Calculated properties

* Y₄C₅(010) on top of NiSi(011): r2SCAN+rVV10 work of separation 3.07 J/m², shortest distance across 1.79 Å, contact potential -1.68 eV
* SrSnSiO₅ in C2/c, T = 300 K: r²SCAN cubic forces at classical thermal displacements percent of harmonic 14, four phonon percent of heat carrying phonons scattering 12, tunnelling percent of conductivity 13
* Sc₃TiPt₁₂ in P4/mmm: r²SCAN mean Bader charge (Sc) 1.72 e, mean Bader charge (Ti) 1.70 e, mean Bader charge (Pt) -0.57 e
* MgZnY in P-62m: HSE formation energy -0.12 eV per atom
* ZrAuZn in P-6m2: r²SCAN bulk modulus 132 GPa
* ordered Cs₀.₅Rb₀.₅Te in Pmc2₁, -2% isotropic strain within the (001) plane: HSE volume 43.2 Å³ per atom
* Ba5BiI5 in C2/m: r2SCAN+rVV10 states at Fermi level with spin-orbit coupling 0.43 per eV per atom
* NaGdGeO4 in Pnma: r²SCAN (remark: the magnetic order is undecided) largest atomic moment 6.85 μB, magnetisation 0.00 T, lead of parallel spins over the best other order 0.0 meV per magnetic atom; vs lab value: saturation moment per atom = 1.01 μB (polycrystal, in a saturating field, 0.4 K, saturation magnetisation in fields up to 7 T)
* Zr₄AuC₂As in P-6m2: r²SCAN volume 16.8 Å³ per atom
* Sb₀.₅₇S₀.₃₅Ge₀.₀₈ glass: r2SCAN with HSE06's shift (remark: a learned potential made the glass; this method failed a lab check: Tauc gap, between like materials) computed Tauc gap 0.447 eV
* NaY(PO₄)F in C2/m, chlorine substitutional on oxygen (ClO), atomic position 4i: 0.24, 0, 0.99: r2SCAN with HSE06 band edges zero phonon line (hole capture at charge -1) 4.46 eV, relaxation energy (hole capture at charge -1) 1.88 eV, mean phonon energy (hole capture at charge -1) 70 meV, lower bound on the Huang Rhys factor (hole capture at charge -1) 26.8, classical barrier to nonradiative capture (hole capture at charge -1) 0.89 eV, emission peak if radiative (hole capture at charge -1) 2.58 eV
* β-RbNdMo₂O₈, zirconium substitutional on neodymium (ZrNd): r2SCAN with HSE06 band edges (remark: further charges may be stable) unpaired electrons outside 4f shells (charge +1) 0.00, unpaired electrons outside 4f shells (charge 0) 1
* C₂₀H₂₈Cl₂CoN₈O₁₂ in P-1: r2SCAN+rVV10 magnetisation 0.051 T
* BiPtSe in P3m1: r²SCAN mean Bader charge (Bi) 0.78 e, mean Bader charge (Pt) -0.45 e, mean Bader charge (Se) -0.34 e
* Li₂TlReBr₈ in P-1: r2SCAN+rVV10 electron density of states mass 2.7 m_e, effective density of conduction states at 300 K 1.1e+20 per cm³, distance to the next conduction band of its spin 0.54 eV, hole mass 0.53 m_e, hole density of states mass 1.7 m_e, effective density of valence states at 300 K 5.7e+19 per cm³
* Th2PTe in R-3m: r2SCAN+rVV10 density 9.19 g/cm³, energy above competing phases 12 meV/atom, cohesive energy 6.23 eV/atom, states at Fermi level 0.79 per eV per atom
* GdTaO₄(001) covered by KMgF₃(110): r2SCAN+rVV10 with HSE06 band edges (remark: 4f levels left out) valence offset (film less substrate) -2.88 eV, conduction offset (film less substrate) 1.31 eV
* Sr₆Pb₂SO in Fm-3m: SOGGA11 (remark: doubtful: the cell and its end members may not have kept one structure) energy of mixing from Sr3PbO and Sr3PbS in the Pm-3m structure 1.891 meV/atom
* CuTeSeCl in P2₁/c, ultrathin sheet, 2-layer stack: r2SCAN+D4 cleavage energy 0.32 J/m²
* Y6SiP2S3 in C2/m: r²SCAN colour CIELAB (L*) 58, colour CIELAB (a*) 2, colour CIELAB (b*) -1, colour CIELAB (C*) 2
* RhPt₅Sn₂ in Pbam, 119Sn Mössbauer spectrum: r²SCAN isomer shift against CaSnO3 or SnO2 (Sn) 1.43 mm/s, quadrupole splitting (Sn) -0.13 mm/s, field gradient Vzz (Sn) 1.54 ×10²¹ V/m², field gradient's asymmetry (Sn) 0.45
* Zr₂WAl₂ in P4/mbm: PET-MAD-S 1.6 (machine-learned potential) elastic constant C44 104.3 GPa, Poisson's ratio (Hill average) 0.264, longitudinal speed of sound in a polycrystal 5.401 km/s, transverse speed of sound in a polycrystal 3.058 km/s, elastic Debye temperature 383.1 K
* CaCdZnSb2 in P3m1, temperature: 300: derived from AMSET without the carriers' screening of phonons (r2SCAN's bands fitted to HSE06's, with spin-orbit coupling), and from the phonons' Boltzmann equation (r2SCAN) peak figure of merit with electrons at 300 K for the calculated lattice 0.23
* CuMg₂O₃ in C2/m, T = 300 K: r²SCAN lattice thermal conductivity (a) 18 W/(m K), lattice thermal conductivity (b) 19 W/(m K), lattice thermal conductivity (c) 16 W/(m K)
* NaPrTe2 in Fd-3m, Mg on Na's site: r2SCAN+rVV10 with HSE06 band edges (remark: 4f levels left out) transition level above valence band (+1/0) 1.60 eV, transition level below conduction band (+1/0) 0.02 eV
* CeTbSe₂S in Cmcm: r2SCAN+rVV10 site moments without the 4f moments of Tb (Ce) 0.98 μB
* MnTiVSe₄ in P1: LDA largest spin moment on one atom 4.175 μB
* CaCu5-type lanthanum pentanickel: r²SCAN elastic constant (C11) 215 GPa, elastic constant (C12) 114 GPa, elastic constant (C13) 96.4 GPa, elastic constant (C33) 280 GPa, elastic constant (C44) 66.1 GPa; vs lab value: C11 = 190 GPa (hexagonal), C12 = 96.9 GPa (hexagonal), C13 = 84.8 GPa (hexagonal), C33 = 230 GPa (hexagonal), C44 = 59.9 GPa (hexagonal)
* La6BO6N3 in Cmcm: r²SCAN field gradient Vzz (B) 2.37 ×10²¹ V/m², field gradient's asymmetry (B) 0.01, quadrupole coupling size (B) 2.33 MHz, highest NQR line (B) 1.16 MHz
* α-Sr2VO4 in I4/mmm: r²SCAN magnetisation 0.13 T, spin polarisation at Fermi level 99 %
* scheelite-type yttrium vanadate in I4₁/a, hafnium substitutional on vanadium (Hf_V), 1/4 substitution: HSE computed widest gap near the Fermi level 3.397 eV, computed gap between filled and empty levels 0.276 eV, net spin moment of the cell 1 μB, largest spin moment on one atom 0.353 μB; vs lab value: undoped YVO4 (I41/amd): band gap = 3.8 eV
* Y4C7 in P21/c: HSE magnetic moment 0.00 μB per atom